Simulation summary

crystal & space group & case & theory & V/N [A^3/atom] & measured \\
\hline
trigonal Sn$_{3}$STe$_{2}$ & P-3m1 & - & PET-OMAD-S (machine-learned potential) & 28 & - \\
orthorhombic RbKMnBr$_{5}$ & Pmmm & - & r²SCAN+U & 35 & - \\
L12 LaSn3 & Pm-3m & - & GGA-PBE & 28 & volume = 27.17 Å³/atom (diffraction) \\
B2 YIr & - & - & LDA & 19 & volume = 19.65 Å³/atom (diffraction) \\
Ca6Sn5Si7O30 & P-1 & - & r²SCANh & 12 & - \\
Al2SbP & P-4m2 & - & PET-OMAD-S (machine-learned potential) & 24 & - \\
tetragonal BeZnS$_{2}$ & P-4m2 & ε_[100] = +0.5%, uniaxial & r²SCAN & 17 & - \\
hexagonal ScRhP & P-62m & - & GGA-PBE & 15 & - \\